{"formula": "orthorhombic SiSeS", "sg": "Ima2, #46", "xc": "r²SCAN+rVV10", "entropy of lattice vibrations at 50 K [J/(mol K)]": 15.0, "entropy of lattice vibrations at 100 K [J/(mol K)]": 34.5, "entropy of lattice vibrations at 200 K [J/(mol K)]": 65.7, "entropy of lattice vibrations at 298 K [J/(mol K)]": 89.1, "entropy of lattice vibrations at 600 K [J/(mol K)]": 136.8, "entropy of lattice vibrations at 1000 K [J/(mol K)]": 174.0}
{"formula": "trigonal Zn4MnS5", "sg": "P3m1, #156", "xc": "r2SCAN", "entropy of lattice vibrations at 50 K [J/(mol K)]": 32, "entropy of lattice vibrations at 100 K [J/(mol K)]": 96, "entropy of lattice vibrations at 200 K [J/(mol K)]": 212, "entropy of lattice vibrations at 298 K [J/(mol K)]": 298, "entropy of lattice vibrations at 600 K [J/(mol K)]": 463, "entropy of lattice vibrations at 1000 K [J/(mol K)]": 588}
{"formula": "B6O", "sg": "Cmcm", "measured": "B0.857143O0.142857 (alloy, R-3m): standard entropy 5.621 J/(mol K) (298.15 K)", "xc": "r2SCAN", "entropy of lattice vibrations at 50 K [J/(mol K)]": 0.0, "entropy of lattice vibrations at 100 K [J/(mol K)]": 2.1, "entropy of lattice vibrations at 200 K [J/(mol K)]": 14.0, "entropy of lattice vibrations at 298 K [J/(mol K)]": 35.0, "entropy of lattice vibrations at 600 K [J/(mol K)]": 107.8, "entropy of lattice vibrations at 1000 K [J/(mol K)]": 182.0}
{"formula": "hexagonal LaAgO2", "sg": "P6_3/mmc, #194", "xc": "r2SCAN", "entropy of lattice vibrations at 50 K [J/(mol K)]": 20.0, "entropy of lattice vibrations at 100 K [J/(mol K)]": 46.4, "entropy of lattice vibrations at 200 K [J/(mol K)]": 90.0, "entropy of lattice vibrations at 298 K [J/(mol K)]": 122.0, "entropy of lattice vibrations at 600 K [J/(mol K)]": 186.4, "entropy of lattice vibrations at 1000 K [J/(mol K)]": 236.0}
{"formula": "orthorhombic Sr2FeScO5", "sg": "Cmc2_1, #36", "xc": "r²SCAN+U", "entropy of lattice vibrations at 50 K [J/(mol K)]": 11.7, "entropy of lattice vibrations at 100 K [J/(mol K)]": 46.8, "entropy of lattice vibrations at 200 K [J/(mol K)]": 126.9, "entropy of lattice vibrations at 298 K [J/(mol K)]": 193.5, "entropy of lattice vibrations at 600 K [J/(mol K)]": 333.9, "entropy of lattice vibrations at 1000 K [J/(mol K)]": 444.6}
{"formula": "hexagonal RbPbIO6", "sg": "P6_322, #182", "xc": "r2SCAN", "entropy of lattice vibrations at 50 K [J/(mol K)]": 32.4, "entropy of lattice vibrations at 100 K [J/(mol K)]": 76.5, "entropy of lattice vibrations at 200 K [J/(mol K)]": 153.0, "entropy of lattice vibrations at 298 K [J/(mol K)]": 216.0, "entropy of lattice vibrations at 600 K [J/(mol K)]": 351.0, "entropy of lattice vibrations at 1000 K [J/(mol K)]": 459.9}
{"formula": "tetragonal Ta5Ga3", "sg": "I4/mcm, #140", "xc": "r2SCAN", "entropy of lattice vibrations at 50 K [J/(mol K)]": 28.0, "entropy of lattice vibrations at 100 K [J/(mol K)]": 95.2, "entropy of lattice vibrations at 200 K [J/(mol K)]": 204.8, "entropy of lattice vibrations at 298 K [J/(mol K)]": 278.4, "entropy of lattice vibrations at 600 K [J/(mol K)]": 414.4, "entropy of lattice vibrations at 1000 K [J/(mol K)]": 515.2}
{"formula": "epsilon-Ag3Sn", "sg": "Pmmn, #59", "measured": "standard entropy 187.5 J/(mol K) (298.15 K, solid-state EMF at 327-427 K)", "xc": "r2SCAN", "entropy of lattice vibrations at 50 K [J/(mol K)]": 36.0, "entropy of lattice vibrations at 100 K [J/(mol K)]": 87.2, "entropy of lattice vibrations at 200 K [J/(mol K)]": 151.2, "entropy of lattice vibrations at 298 K [J/(mol K)]": 190.0, "entropy of lattice vibrations at 600 K [J/(mol K)]": 258.8, "entropy of lattice vibrations at 1000 K [J/(mol K)]": 309.6}
{"formula": "tetragonal Zn2GeTe4", "sg": "I-42m, #121", "xc": "r²SCAN+rVV10", "entropy of lattice vibrations at 50 K [J/(mol K)]": 51.8, "entropy of lattice vibrations at 100 K [J/(mol K)]": 124.6, "entropy of lattice vibrations at 200 K [J/(mol K)]": 226.8, "entropy of lattice vibrations at 298 K [J/(mol K)]": 292.6, "entropy of lattice vibrations at 600 K [J/(mol K)]": 411.6, "entropy of lattice vibrations at 1000 K [J/(mol K)]": 500.5}
{"formula": "orthorhombic zinc selenite (ZnSeO3)", "sg": "Pbca, #61", "measured": "ZnSeO3 (phase not stated): standard entropy 23.5 cal/(mol K) (298 K)", "xc": "r2SCAN", "entropy of lattice vibrations at 50 K [J/(mol K)]": 10.0, "entropy of lattice vibrations at 100 K [J/(mol K)]": 32.5, "entropy of lattice vibrations at 200 K [J/(mol K)]": 76.0, "entropy of lattice vibrations at 298 K [J/(mol K)]": 110.5, "entropy of lattice vibrations at 600 K [J/(mol K)]": 185.5, "entropy of lattice vibrations at 1000 K [J/(mol K)]": 246.0}
{"formula": "NaSr2AlP3", "sg": "C2/m", "xc": "r2SCAN", "entropy of lattice vibrations at 50 K [J/(mol K)]": 21.7, "entropy of lattice vibrations at 100 K [J/(mol K)]": 72.1, "entropy of lattice vibrations at 200 K [J/(mol K)]": 158.2, "entropy of lattice vibrations at 298 K [J/(mol K)]": 219.1, "entropy of lattice vibrations at 600 K [J/(mol K)]": 335.3, "entropy of lattice vibrations at 1000 K [J/(mol K)]": 423.5}
{"formula": "Ti3InO", "sg": "Cmcm", "xc": "r2SCAN", "entropy of lattice vibrations at 50 K [J/(mol K)]": 7.0, "entropy of lattice vibrations at 100 K [J/(mol K)]": 31.5, "entropy of lattice vibrations at 200 K [J/(mol K)]": 84.0, "entropy of lattice vibrations at 298 K [J/(mol K)]": 125.0, "entropy of lattice vibrations at 600 K [J/(mol K)]": 205.5, "entropy of lattice vibrations at 1000 K [J/(mol K)]": 267.5}
{"formula": "orthorhombic Pd5Al3", "sg": "Pbam, #55", "xc": "r2SCAN", "entropy of lattice vibrations at 50 K [J/(mol K)]": 24.0, "entropy of lattice vibrations at 100 K [J/(mol K)]": 84.0, "entropy of lattice vibrations at 200 K [J/(mol K)]": 186.4, "entropy of lattice vibrations at 298 K [J/(mol K)]": 257.6, "entropy of lattice vibrations at 600 K [J/(mol K)]": 392.0, "entropy of lattice vibrations at 1000 K [J/(mol K)]": 492.8}
{"formula": "C12H8FeMoN2O4", "sg": "P21/m", "xc": "r²SCAN+rVV10", "entropy of lattice vibrations at 50 K [J/(mol K)]": 36, "entropy of lattice vibrations at 100 K [J/(mol K)]": 98, "entropy of lattice vibrations at 200 K [J/(mol K)]": 216, "entropy of lattice vibrations at 298 K [J/(mol K)]": 316, "entropy of lattice vibrations at 600 K [J/(mol K)]": 585, "entropy of lattice vibrations at 1000 K [J/(mol K)]": 854}
{"formula": "trigonal zinc oxide (ZnO)", "sg": "P3m1, #156", "measured": "ZnO (hexagonal, P63mc): standard entropy 44 J/(mol K)", "xc": "r2SCAN", "entropy of lattice vibrations at 50 K [J/(mol K)]": 3.6, "entropy of lattice vibrations at 100 K [J/(mol K)]": 12.4, "entropy of lattice vibrations at 200 K [J/(mol K)]": 29.6, "entropy of lattice vibrations at 298 K [J/(mol K)]": 44.2, "entropy of lattice vibrations at 600 K [J/(mol K)]": 75.0, "entropy of lattice vibrations at 1000 K [J/(mol K)]": 99.4}
{"formula": "Ag2Ni3F8", "sg": "C2/m", "xc": "r²SCAN+U", "entropy of lattice vibrations at 50 K [J/(mol K)]": 39, "entropy of lattice vibrations at 100 K [J/(mol K)]": 109, "entropy of lattice vibrations at 200 K [J/(mol K)]": 246, "entropy of lattice vibrations at 298 K [J/(mol K)]": 351, "entropy of lattice vibrations at 600 K [J/(mol K)]": 560, "entropy of lattice vibrations at 1000 K [J/(mol K)]": 723}
{"formula": "tetragonal CuGa2AsS2", "sg": "I-4m2, #119", "xc": "r2SCAN", "entropy of lattice vibrations at 50 K [J/(mol K)]": 21.6, "entropy of lattice vibrations at 100 K [J/(mol K)]": 62.4, "entropy of lattice vibrations at 200 K [J/(mol K)]": 134.4, "entropy of lattice vibrations at 298 K [J/(mol K)]": 186.6, "entropy of lattice vibrations at 600 K [J/(mol K)]": 285.6, "entropy of lattice vibrations at 1000 K [J/(mol K)]": 361.2}
{"formula": "monoclinic AgCuPtO4", "sg": "C2/m, #12", "xc": "r2SCAN", "entropy of lattice vibrations at 50 K [J/(mol K)]": 13.3, "entropy of lattice vibrations at 100 K [J/(mol K)]": 42.0, "entropy of lattice vibrations at 200 K [J/(mol K)]": 98.7, "entropy of lattice vibrations at 298 K [J/(mol K)]": 147.7, "entropy of lattice vibrations at 600 K [J/(mol K)]": 253.4, "entropy of lattice vibrations at 1000 K [J/(mol K)]": 338.8}
{"formula": "L12 ScPd3", "xc": "r2SCAN", "entropy of lattice vibrations at 50 K [J/(mol K)]": 13.6, "entropy of lattice vibrations at 100 K [J/(mol K)]": 49.2, "entropy of lattice vibrations at 200 K [J/(mol K)]": 106.0, "entropy of lattice vibrations at 298 K [J/(mol K)]": 143.2, "entropy of lattice vibrations at 600 K [J/(mol K)]": 211.2, "entropy of lattice vibrations at 1000 K [J/(mol K)]": 262.0}
{"formula": "trigonal SrMg5P4", "sg": "P-3m1, #164", "xc": "r2SCAN", "entropy of lattice vibrations at 50 K [J/(mol K)]": 16, "entropy of lattice vibrations at 100 K [J/(mol K)]": 69, "entropy of lattice vibrations at 200 K [J/(mol K)]": 180, "entropy of lattice vibrations at 298 K [J/(mol K)]": 265, "entropy of lattice vibrations at 600 K [J/(mol K)]": 429, "entropy of lattice vibrations at 1000 K [J/(mol K)]": 554}
{"formula": "monoclinic erbium tantalate (ErTaO4)", "sg": "P2/c, #13", "xc": "r2SCAN", "entropy of lattice vibrations at 50 K [J/(mol K)]": 8.4, "entropy of lattice vibrations at 100 K [J/(mol K)]": 31.2, "entropy of lattice vibrations at 200 K [J/(mol K)]": 79.2, "entropy of lattice vibrations at 298 K [J/(mol K)]": 120.0, "entropy of lattice vibrations at 600 K [J/(mol K)]": 209.4, "entropy of lattice vibrations at 1000 K [J/(mol K)]": 282.0}
{"formula": "monoclinic Bi2OF4", "sg": "C2/c, #15", "xc": "r²SCAN+rVV10", "entropy of lattice vibrations at 50 K [J/(mol K)]": 23.1, "entropy of lattice vibrations at 100 K [J/(mol K)]": 66.5, "entropy of lattice vibrations at 200 K [J/(mol K)]": 144.9, "entropy of lattice vibrations at 298 K [J/(mol K)]": 203.0, "entropy of lattice vibrations at 600 K [J/(mol K)]": 317.1, "entropy of lattice vibrations at 1000 K [J/(mol K)]": 404.6}
{"formula": "wurtzite AlSb", "sg": "P63mc", "measured": "AlSb (cubic, F-43m): standard entropy 64.9 J/(mol K) (298 K)", "xc": "r²SCAN+rVV10", "entropy of lattice vibrations at 50 K [J/(mol K)]": 9.0, "entropy of lattice vibrations at 100 K [J/(mol K)]": 23.4, "entropy of lattice vibrations at 200 K [J/(mol K)]": 47.4, "entropy of lattice vibrations at 298 K [J/(mol K)]": 64.6, "entropy of lattice vibrations at 600 K [J/(mol K)]": 97.8, "entropy of lattice vibrations at 1000 K [J/(mol K)]": 122.8}
{"formula": "orthorhombic Cu2Sc2O5", "sg": "Pna2_1, #33", "xc": "r2SCAN", "entropy of lattice vibrations at 50 K [J/(mol K)]": 8.1, "entropy of lattice vibrations at 100 K [J/(mol K)]": 36.0, "entropy of lattice vibrations at 200 K [J/(mol K)]": 105.3, "entropy of lattice vibrations at 298 K [J/(mol K)]": 169.2, "entropy of lattice vibrations at 600 K [J/(mol K)]": 306.0, "entropy of lattice vibrations at 1000 K [J/(mol K)]": 415.8}